{"compound": "In2Se2S", "space_group": "I41md", "system": "interstitial S", "method": "r²SCAN+rVV10 with HSE06 band edges", "zero phonon line (hole capture at charge -2) [eV]": 1.52, "relaxation energy (hole capture at charge -2) [eV]": 0.66, "mean phonon energy (hole capture at charge -2) [meV]": 11, "lower bound on the Huang Rhys factor (hole capture at charge -2)": 58.6, "classical barrier to nonradiative capture (hole capture at charge -2) [eV]": 0.28, "emission peak if radiative (hole capture at charge -2) [eV]": 0.86}
{"compound": "polar orthorhombic ZrO₂", "method": "r2SCAN", "density [g/cm³]": 5.99, "energy above competing phases [meV/atom]": 17, "cohesive energy [eV/atom]": 7.52, "expt.": "ZrO2 (P21/c): cohesive energy = 7.59 eV per atom (atomization enthalpy at 298 K, from measured heats, thermochemical cycle); ZrO2 (baddeleyite, P21/c): density = 5.89 g/cm³"}
{"compound": "Eu5O4(SeO3)2Cl3", "space_group": "C2/m", "method": "r2SCAN", "cohesive energy [eV/atom]": 4.83, "density [g/cm³]": 5.80}
{"compound": "Sr₂MoRhO₆", "space_group": "R3̄, no. 148", "method": "CHGNet 0.3.0 (machine-learned potential)", "remark": "without LO-TO splitting", "top optical phonon [cm-1]": 616}
{"compound": "RbSn₂Cl₅", "space_group": "I4/mcm, no. 140", "system": "CB electrons", "method": "HSE06+SOC", "Seebeck coefficient at 300 K (doping 1e+18 per cm³) [μV/K]": -511, "Seebeck coefficient at 300 K (doping 1e+19 per cm³) [μV/K]": -314, "Seebeck coefficient at 300 K (doping 1e+20 per cm³) [μV/K]": -128, "Seebeck coefficient at 300 K (doping 1e+21 per cm³) [μV/K]": -81}
{"compound": "AuInZrS₃", "space_group": "Cmcm, no. 63", "method": "r2SCAN", "mean Bader basin volume (Au) [Å³]": 25.9, "mean Bader basin volume (In) [Å³]": 19.8, "mean Bader basin volume (Zr) [Å³]": 12.8, "mean Bader basin volume (S) [Å³]": 26.2}
{"compound": "S₂O₅F₂", "space_group": "P4̄2₁c, no. 114", "method": "r²SCAN+rVV10", "volume [Å³/atom]": 14, "expt.": "volume = 14.55 Å³/atom (diffraction)"}
{"compound": "1L-WTeSe/1L-PtTe₂", "method": "r²SCAN+rVV10", "binding energy [meV/Å²]": 16.0, "spacing [Å]": 3.63, "interface dipole [eV]": 0.0360}